Computed values

r2SCAN+U predicts that Ca2BiMnO6 (Cmc21) has an electron effective mass of 13.00 m_e.
r²SCAN predicts that Nb3Mn8Ru (#156) has a formation energy of -0.04 eV per atom.
HSE06 + SOC gives holes in ZnBe2S3 (#43) a peak relaxation-time-normalized power factor at 300 K of 15 ×10¹⁰ W/(m K² s), a peak relaxation-time-normalized power factor at 600 K of 41 ×10¹⁰ W/(m K² s) and a peak relaxation-time-normalized power factor at 900 K of 68 ×10¹⁰ W/(m K² s).
r²SCAN predicts that SrAg5Sn7 (#44) has an EFG Vzz (Sr) of -0.48 ×10²¹ V/m², an asymmetry parameter of the electric field gradient at Sr of 0.75, an absolute value of the nuclear quadrupole coupling constant of strontium of 3.53 MHz and a highest pure quadrupole resonance frequency of strontium of 0.560 MHz.
r2SCAN+rVV10 gives La6SiAs2Se3 (#12) a DOS at the Fermi level of 0.33 per eV per atom.
r2SCAN+U predicts that ZnCrRhO4 (#74) (T = 300 K) has a frequency at which the normalised accumulated lattice thermal conductivity for 100 nm crystallites reaches 50% of 111 1/cm and a frequency at which the normalised accumulated lattice thermal conductivity for 100 nm crystallites reaches 90% of 255 1/cm.
r2SCAN+rVV10 predicts that a-Ge50Si11Sb9S30 (remark: a learned potential made the glass; its conductivities tend to be high) has a Cahill minimum lattice thermal conductivity at 300 K of 0.50 W/m-K, a Cahill-Pohl lower limit to the thermal conductivity at high T of 0.52 W/m-K, a longitudinal sound velocity vl of 3.71 km/s and a vT of 2.13 km/s.
r²SCAN predicts that Al2(B3O7)(OH) (#62) has a mean atomic volume of 12.5 Å3/atom. In experiments on Al2(B3O7)(OH) (Pnma), the volume is 12.45 Å³/atom (293 K, diffraction).